First-principles data

HSE06 hybrid DFT run on C₂₄H₂₆N₄ in P-1, No. 2 finished: calculated energy band gap = 3.44 eV
HSE06 hybrid DFT run on In₄BiP₃ in P-43m, No. 215 finished: calculated energy band gap = 0.20 eV
HSE06 hybrid DFT run on Cu3TiO4 in P2/m finished: calculated energy band gap = 2.11 eV [lab value: Cu3TiO4 (phase not stated): optical gap 2.15 eV ((Ahν)^1/2 plot, UV-Vis DRS Tauc plot)]
rev-vdW-DF2 run on Al₃B₅N₆As₂ in Pmm2, No. 25 finished: calculated energy band gap = 0.00 eV
DFT (PBEsol) run on WAs in Cmcm, +1.5% biaxial strain in the (001) plane finished: calculated energy band gap = 0.00 eV
TPSSh run on HfRuI₆ in P-31m, No. 162 finished: calculated energy band gap = 2.09 eV
DFT (PBEsol) run on InGa₄AlP₆ in Pmm2, No. 25 finished: calculated energy band gap = 1.38 eV
BEEF-vdW run on Ga2P2SnO8 in P-3, on the lattice of In2P2SnO8 finished: calculated energy band gap = 3.40 eV
HSE06 hybrid DFT run on Sr₂ZrPd₃Sb₄ in P-4m2, No. 115 finished: calculated energy band gap = 0.00 eV
r2SCAN meta-GGA run on Mn3Al4 in C2/m finished: calculated energy band gap = 0.00 eV
HSE06 hybrid DFT run on CoCuPd₈ in Cmmm, No. 65 finished: calculated energy band gap = 0.00 eV
HSE06 hybrid DFT run on monoclinic LiVO₃ in C2/c, No. 15 finished: calculated energy band gap = 4.65 eV [lab value: band gap 3.1 eV (powder, 295 K, diffuse reflectance)]
r2SCAN meta-GGA run on Cs3SrAg2(SCN)7 in I-42m finished: calculated energy band gap = 3.77 eV
HSE06 hybrid DFT run on C12H9Cl2N3O4 in P-1 finished: calculated energy band gap = 4.00 eV
HSE06 hybrid DFT run on Li5Mg3GeN5 in P1 finished: calculated energy band gap = 3.52 eV
GLLB-SC run on SnGe₅S₂Te₄ in Cm, No. 8, uniaxial [100] strain of +2% finished: calculated energy band gap = 0.64 eV